Formula  Space group  Case  lab value  Functional  Result
monoclinic ordered Ta0.5Nb0.5FeSb  Pm  -  -  r2SCAN shifted to the HSE06 gap  calculated offset of the absorption onset above the band gap 0.74 eV; threshold energy for direct absorption of 10 per micrometer 2.46 eV; absorption coefficient at 589 nm from direct transitions 1.2 per μm; photovoltaic efficiency limit of a 0.5 μm film from direct optical transitions 12.6 %
rhombohedral ordered Ga0.5Al1.5O3  R-3  -  Ga0.5Al1.5O3 (alloy, R-3c): band gap = 7.88 eV (film, XPS energy-loss onset)  r2SCAN+rVV10  calculated VBM–CBM gap 5.8 eV
filled skutterudite CeFe4P12  Im-3  -  band gap = 0.13 eV (filled skutterudite, single crystal, fit to activated behaviour)  rVV10  calculated E_g^dir 0.46 eV
thortveitite-type Sc2Ge2O7  -  Cu_Ge, dopant: Cu, 25%  -  hybrid DFT (HSE06)  lattice parameter along the a axis 6.455 Å; unit-cell parameter b 8.817 Å; unit-cell edge length c 4.934 Å; doped-site bond distance d_avg, averaged over the 4 nearest neighbours 1.804 Å; volume change per atom 0.028 %